Calculated properties

With HSE, we obtain for ordered K0.5Li0.5Br (Fd-3m) a calculated minimum direct energy gap of 5.66 eV.
Calculations on Li2ZnGeO4 (I-4) with HSE yield a calculated minimum direct energy gap of 5.01 eV, a crystallographic density D_x of 4.13 g cm⁻³ and a ΔE vs. competing phases of 17 meV/atom.
Calculations on BeB3P3O13 (P1) with r²SCAN yield a calculated minimum direct energy gap of 6.11 eV.
With HSE, we obtain for ThSe2Cl2 (C2/m) a calculated minimum direct energy gap of 2.02 eV.
With r2SCAN+U, we obtain for MnTiCl4 (C2/c) a calculated minimum direct energy gap of 2.16 eV.
Calculations on Na3PO2S2 (Pnma) with r²SCAN yield a calculated minimum direct energy gap of 4.07 eV.
With HSE, we obtain for Lu3Ge2F17 (P-1) a calculated minimum direct energy gap of 7.73 eV.
With HSE, we obtain for RbMoRe2As3 (Pm) a calculated minimum direct energy gap of 0.72 eV.
Calculations on Ag3AsS3 (R3c) with HSE yield a calculated minimum direct energy gap of 2.42 eV. As measured, it has a smallest direct gap of 2.17 eV (optical absorption).
With HSE, we obtain for Li2MgGeS4 (Pmn21) a calculated minimum direct energy gap of 3.91 eV.
Calculations on Na2Si2O5 (Ccc2) with HSE yield a calculated minimum direct energy gap of 6.32 eV.
With HSE, we obtain for KHf2O3F3 (P-6) a calculated minimum direct energy gap of 5.58 eV.
Calculations on Mg3MnS4 (Pm-3m) with r²SCAN yield a calculated minimum direct energy gap of 2.96 eV.
Calculations on InAsO3 (R-3) with HSE yield a calculated minimum direct energy gap of 1.20 eV.
Calculations on KCuHfSe3 (Cmcm) with HSE yield a calculated minimum direct energy gap of 1.15 eV. In the lab, KCuHfSe3 (P21/m) shows a band gap of 1.3 eV (powder, diffuse reflectance).
With HSE, we obtain for CrCl3 (P63/mcm) a calculated minimum direct energy gap of 4.05 eV. Experiment gives CrCl3 (monoclinic layered, C2/m) an optical gap of 3.1 eV (optical transmission).
Calculations on TlCu7Se4 (Cm) with HSE yield a calculated minimum direct energy gap of 0.76 eV.
Calculations on CaPdBr6 (R-3) with r2SCAN+rVV10 yield a calculated minimum direct energy gap of 0.97 eV.
Calculations on Sr2TiSiN4 (I-4) with HSE yield a calculated minimum direct energy gap of 3.93 eV, a crystallographic density D_x of 4.42 g cm⁻³ and a ΔE vs. competing phases of 114 meV/atom.
Calculations on LiPN2 (Pna21) with HSE yield a calculated minimum direct energy gap of 6.75 eV.
With HSE, we obtain for Rb2AuBi (Cmcm) a calculated minimum direct energy gap of 1.30 eV, a crystallographic density D_x of 5.93 g cm⁻³ and a ΔE vs. competing phases of -61 meV/atom.
Calculations on AlH3 (R-3c) with HSE yield a calculated minimum direct energy gap of 3.64 eV. As measured, it has an optical gap of 3.72 eV (powder, UV-vis diffuse reflectance absorption edge).
Calculations on Rb2AgF (R-3m) with HSE yield a calculated minimum direct energy gap of 1.72 eV.
Calculations on Cu4TiTe4 (P-43m) with HSE yield a calculated minimum direct energy gap of 1.73 eV.
Calculations on Rb2CuBeCl6 (P21/m) with r2SCAN+rVV10 yield a calculated minimum direct energy gap of 1.40 eV.
Calculations on AsOI (P21) with HSE yield a calculated minimum direct energy gap of 1.92 eV.
Calculations on cubic RbBH4 (F-43m) with HSE yield a calculated minimum direct energy gap of 7.45 eV.
With HSE, we obtain for LiMgBr3 (R-3) a calculated minimum direct energy gap of 5.60 eV.
With HSE, we obtain for CsWOF5 (Cm) a calculated minimum direct energy gap of 6.06 eV.
Calculations on K2BeGe3 (Imm2) with HSE yield a calculated minimum direct energy gap of 0.59 eV.
Calculations on As4SeS4 (C2/c) with r²SCAN yield a calculated minimum direct energy gap of 1.15 eV.
Calculations on Na2ScBr4F (I4/m) with r2SCAN+rVV10 yield a calculated minimum direct energy gap of 3.84 eV.